In the gas phase, B has an electron affinity of 0.28 eV as a free atom.

The measured electron affinity of At is 2.42 eV.